At the r²SCAN+DMFT at 600 K with a fixed double counting, paramagnetic level, Y3Ni in Pnma shows a DMFT gap in the paramagnetic phase of 0.0 eV, a DMFT mass renormalization of 1.02, a linear specific-heat coefficient γ (DMFT, per f.u.) of 8.6 mJ/(mol K²), a largest instantaneous local magnetic moment along one axis from DMFT of 0.99 μB and a largest screened local moment along one axis from paramagnetic DMFT of 0.00 μB. Experimentally, it has a band gap of 0 eV (metallic, no gap).
At the DFT (r2SCAN) level, LaAuSbBi in Pmm2 (remark: doubtful: it includes the strain energy of another functional's geometry) shows a heat of formation of -0.8 eV atom⁻¹.